First-principles data

Task: estimate the r2SCAN result for Sn₃Zn₅Se₈ in R-3m, No. 166.
Answer: formation energy -0.45 eV per atom

Task: estimate the r2SCAN result for WNa₃N₃ in Cc, No. 9.
Answer: formation energy -0.61 eV per atom
Measurements on it find a formation enthalpy of -358.7 kJ/mol (high-temperature calorimetry).

Task: estimate the r2SCAN result for Sn₂InAg₃ in Cmcm, No. 63.
Answer: formation energy 0.06 eV per atom

Task: estimate the r2SCAN result for ZnLa₅Ge₃ in P6₃/mcm, No. 193.
Answer: formation energy -0.71 eV per atom

Q: What does optB88-vdW give for ZnTiO3 in P-1?
A: The formation energy is -2.53 eV per atom.
In experiments on ZnTiO3 (R-3), the formation enthalpy is -309.1 kcal/mol (298 K).

Q: What does r2SCAN give for Mo₅Nb in Cmmm, No. 65?
A: The formation energy is -0.07 eV per atom.

Q: What does r2SCAN give for ZrBi₂CaO₆ in R3, No. 146?
A: The formation energy is -2.43 eV per atom.

Task: estimate the r2SCAN result for Ag₂NiLa in Cmcm, No. 63.
Answer: formation energy -0.21 eV per atom

Task: estimate the r2SCAN result for In₂Mg₅Sr in Immm, No. 71.
Answer: formation energy -0.22 eV per atom

Q: What does r2SCAN give for Mg₃₆O in P3m1, No. 156 (non-spin-polarized)?
A: The formation energy is -0.12 eV per atom.

Task: estimate the r2SCAN+rVV10 result for Fe2TiSi in Fm-3m.
Answer: formation energy -0.55 eV per atom

Q: What does PBEsol give for Hg₃Se₂Br₂ in C2/m, No. 12?
A: The formation energy is -0.35 eV per atom.